LuO$_{4}$Rb$_{2}$Y in Pnnm by DFT-HSE06 → computed least direct gap 5.25 eV, density 6.20 g/cm³, energy above competing phases 0 meV/atom
Mg5BeP4 in P-3m1 by DFT-HSE06 → computed least direct gap 1.45 eV
Cl$_{2}$GaI$_{5}$Pt$_{2}$ in I4$_{1}$ by DFT-HSE06 → computed least direct gap 1.91 eV
FeO$_{6}$P$_{2}$ in I4$_{1}$22 by r2SCAN+U → computed least direct gap 3.56 eV
Cl$_{6}$ErY in P-3 by DFT-HSE06 (remark: 4f levels left out) → computed least direct gap 5.10 eV
Ag2TeS3 in Cc by r2SCANh → computed least direct gap 2.27 eV, density 5.12 g/cm³, energy above competing phases -31 meV/atom
cubic ZrO2 in Fm-3m by DFT-HSE06 → computed least direct gap 5.43 eV, density 6.28 g/cm³, energy above competing phases 58 meV/atom [measured: density 5.9 g/cm³ (cubic, stabilised with CaO); ZrO2 (monoclinic, P21/c): smallest direct gap 5.3 eV (electron energy loss spectroscopy)]
Nd$_{2}$O$_{9}$Ti$_{3}$ in Pnma by DFT-r2SCAN (remark: 4f levels left out) → computed least direct gap 2.83 eV